Calculated properties

Crystal  Symmetry  Case  Method  Remark  Result  measured
double perovskite CaBa2TeO6  -  -  HSE06  -  energy of formation -2.43 eV per atom  -
delafossite AgInO2  R-3m  Al substituting for In, 1 in 7  HSE06  -  calculated widest gap near the Fermi level 1.782 eV; calculated gap between filled and empty levels 1.782 eV  undoped AgInO2 (R-3m): optical gap = 1.9 eV (optical onset)
Mg5In4Sn2  Pbam  -  r2SCAN  -  states at the Fermi level 0.38 per eV per atom  -
monoclinic CuNiS2O8  P2_1/c  -  HSE06  -  sizes of the largest moments within atomic spheres (Ni) 1.75 μB; sizes of the largest moments within atomic spheres (Cu) 0.79 μB  -
Sc6Se5  C2/m  -  r2SCAN  -  volume 21.3 Å³ per atom  -
anglesite (PbSO4)  -  -  r2SCAN  has imaginary modes; without LO-TO splitting  top optical phonon 1210 cm⁻¹  highest zone-centre phonon = 1157 cm⁻¹ (Raman)
Zr8O2N3  C2/m  -  r2SCAN  metallic, and in good metals electrons carry most of the heat  electronic thermal conductivity by Wiedemann Franz at 300 K 9.1 W/(m K); bulk over shear modulus 1.71; longitudinal sound speed 6.92 km/s; transverse sound speed 3.96 km/s; mean sound speed 4.40 km/s; Debye temperature 534 K; minimum lattice thermal conductivity 1.4 W/(m K)  -
rhombohedral ZnPt2Ca  R-3m  -  r2SCAN  -  states at the Fermi level 0.33 per eV per atom  -
monoclinic Au2NiLa2  C2/m  -  r2SCAN  -  reflectance (450 nm) 53 %; reflectance (550 nm) 54 %; reflectance (633 nm) 56 %; reflectance (650 nm) 56 %  -
Y2AgGa2  C2/m  -  r2SCAN  -  width of hyperbolic range 0.00 eV; mean interband ε2 from 800 to 2500 nm 37  -
orthorhombic NbTe3  Cmcm  -  r²SCAN+rVV10  -  exfoliation energy 29.2 meV/Å²; exfoliation energy 116 meV/atom; layer states at Fermi level 0.44 per eV per atom; layer work function 4.96 eV; layer thickness between outermost nuclei 4.46 Å  -
(103)-oriented tetragonal Sc4Y2Ge3O2 surface  I4/mmm  terminated by Ge over Sc  r2SCAN  -  outer atoms move out from slab middle (Ge) -0.22 Å  -
tetragonal Au3BaGe  I4mm  -  r2SCAN  -  volume 23.5 Å³ per atom  -
monoclinic C4HBr2NO2  P2_1/c  -  r²SCAN+rVV10 shifted to the HSE06 gap  -  refractive index at 589 nm (at 34° from c) 1.57; refractive index at 589 nm (along b) 2.13; refractive index at 589 nm (at 42° from a) 2.15  -
orthorhombic RhLi3H4  Cmcm  free holes  HSE06 + SOC  -  Seebeck coefficient at 900 K (doping 1e+18 per cm³) 406 μV/K; Seebeck coefficient at 900 K (doping 1e+19 per cm³) 549 μV/K; Seebeck coefficient at 900 K (doping 1e+20 per cm³) 357 μV/K; Seebeck coefficient at 900 K (doping 1e+21 per cm³) 152 μV/K  -
tetragonal Sc2Cu2Sr3O5S2  I4/mmm  free holes  HSE06 + SOC  -  Seebeck coefficient at 300 K (doping 1e+18 per cm³) 620 μV/K; Seebeck coefficient at 300 K (doping 1e+19 per cm³) 422 μV/K; Seebeck coefficient at 300 K (doping 1e+20 per cm³) 225 μV/K; Seebeck coefficient at 300 K (doping 1e+21 per cm³) 50 μV/K  -
monoclinic Pb2KCl5  P2_1/c  -  r²SCAN+D3  it relaxed far from the starting structure; the highest polar mode's  TO phonon at Γ 219 cm⁻¹  -
(33-1)-oriented monoclinic Cd11VC12N24 surface  C2/m  -  r2SCAN  -  surface energy 0.43 J/m²  -
tetragonal AlPt5Ti  P4/mmm  -  r2SCAN  -  calculated band gap with spin-orbit coupling 0.00 eV  -
monoclinic V9O22  P2_1/m  -  r²SCAN+U  -  energy above hull 32 meV/atom; density 3.54 g/cm³  -
cubic Hf  Im-3m  -  PET-OMat-S (machine-learned potential)  -  volume 22.2 Å³ per atom  Hf (P63/mmc): volume = 22.35 Å³/atom (diffraction)
Y3Ru2Ga4  C2/m  -  r2SCAN  -  interband ε2 (0.5 eV) 68; interband ε2 (0.75 eV) 46; interband ε2 (1 eV) 33; interband ε2 (1.25 eV) 28; interband ε2 (1.5 eV) 25; interband ε2 (2 eV) 18  -
rhombohedral Ca2SbAt  R-3m  -  r²SCAN+rVV10  -  field gradient Vzz (Ca) 1.61 ×10²¹ V/m²; field gradient's asymmetry (Ca) 0.00; quadrupole coupling size (Ca) 1.58 MHz; highest NQR line (Ca) 0.339 MHz; field gradient Vzz (Sb) 4.49 ×10²¹ V/m²; field gradient's asymmetry (Sb) 0.00  -
Mg4V2O9  P-3c1  at 300 K  r2SCAN  -  frequency below which heat is carried in 100 nm grains (50%) 98 cm-1; frequency below which heat is carried in 100 nm grains (90%) 254 cm-1  -